Sr2Mn2O5 [Pbam] by HSE06 -> sizes of the largest moments within atomic spheres (Mn) 3.19 μB [lab value: ordered moment 3.44 μB (for Mn, 20 K, neutron powder diffraction)]
Ge1 O4 V1 [I4_1md], at 300 kelvin by r2SCAN+U -> lattice thermal conductivity (a) 17 W/(m K), lattice thermal conductivity (b) 17 W/(m K), lattice thermal conductivity (c) 22 W/(m K)
Lu1 Na1 O2 [R-3m] by r2SCAN -> electron density of states mass 0.39 m_e, effective density of conduction states at 300 K 6.2e+18 per cm³, distance to the next conduction band 2.44 eV, hole mass 2.0 m_e, hole density of states mass 4.2 m_e, effective density of valence states at 300 K 2.2e+20 per cm³
Co1 Cu1 Pt1 S4 [Imma], at 300 kelvin by r2SCAN -> lattice thermal conductivity (a) 20 W/(m K), lattice thermal conductivity (b) 23 W/(m K), lattice thermal conductivity (c) 19 W/(m K)
K2HgCl4·H2O (010) [Pbam], KCl2-terminated, with K beneath, from the bulk band edges by r2SCAN -> surface ionization energy 6.2 eV
Ce1 Cs1 Li1 Te3 [P2_1/m] by r2SCAN shifted to the HSE06 gap with spin–orbit coupling -> theoretical onset above band gap 0.22 eV, onset of direct absorption at 10 per μm 1.76 eV, direct absorption at 589 nm 22 per μm, efficiency of an ideal solar cell 0.5 μm thick by direct absorption 26.3 %
Ga1 Ni2 Pt1 [I-4m2], P = 7.5 GPa by MACE-MPA-0 (machine-learned potential) -> volume 12 Å³ per atom
Cu1 Hf4 N2 [Cmcm] by r2SCAN -> quadrupole coupling size (N) 0.242 MHz, highest NQR line (N) 0.238 MHz
Se4 Sn2 Zr1 (130) [Pbam] by r2SCAN+rVV10 -> surface energy 0.2 J/m²
Cd4Zn2Se5Te [P3m1], at 1.5 GPa by N12 -> volume 27 Å³ per atom
Al6 As1 P5 [P-4m2], [001] axis strained uniaxially by +1.6% by RS-DDH -> theoretical band gap 2.0 eV
Ge1 Ni2 Pd1 Pt1 Si1 [P4mm] by r2SCAN -> lowest optical phonon at the zone centre (negative if imaginary) 92.39 cm⁻¹
Al1 Rh1 Ti2 [P4/mmm] by RPA@r2SCAN -> energy of formation -0.5 eV per atom
film of TiB2 (10-11) on hexagonal C (0001) by r2SCAN+rVV10 -> work of separation 0.429 J/m², shortest distance across 3.25 Å, contact potential 0.314 eV
Ag1 Sr1 Te3 Y1 [P2_1/m] by HSE06 -> theoretical least direct gap 1.30 eV, theoretical band gap with spin-orbit coupling 1.04 eV, theoretical least direct gap with spin-orbit coupling 1.11 eV
MgGa2GeN4 [R-3] by r2SCAN -> net moment 0.0 μB per atom
Cd1 F6 K2 Zn1 [Fm-3m] by r2SCAN -> lowest optical phonon at the zone centre (negative if imaginary) -69.07 cm⁻¹
Au5 Mg4 Y1 [P4/mmm] by r2SCAN -> field gradient Vzz (Y) -4.50 ×10²¹ V/m², field gradient's asymmetry (Y) 0.00
BaMgPdAl [R3m] by r2SCAN -> volume 27 Å³ per atom
MoxW1−xSe2 (x = 0.5)/MoSSe vdW heterojunction by r2SCAN+rVV10 -> binding energy 17.51 meV/Å², spacing 3.541 Å, interface dipole 0.013 eV
Ca1 Mn1 O8 P2 [P-3] by r2SCAN+U -> energy above hull 45 meV/atom, density 3.53 g/cm³
Bi1 Ca1 O6 Ru1 [P-31c], at 300 kelvin by r2SCAN -> lattice thermal conductivity 5.2 W/(m K), isotopically pure lattice thermal conductivity 5.3 W/(m K), lattice thermal conductivity in 100 nm grains 3.4 W/(m K), lattice thermal diffusivity 2.2 mm²/s, isochoric heat capacity 2.36 MJ/(m³ K), heat capacity weighted anharmonic linewidth percent of frequency 1.6
Cs1 O7 P2 Pd1 [C2] by r2SCAN shifted to the HSE06 gap -> theoretical onset above band gap 0.06 eV, onset of direct absorption at 10 per μm 2.55 eV, direct absorption at 589 nm 0.00 per μm, efficiency of an ideal solar cell 0.5 μm thick by direct absorption 8.0 %
Pb3 Te4 Zn1 [P-43m] by SevenNet-l3i5 (machine-learned potential) -> energy of formation -0.3 eV per atom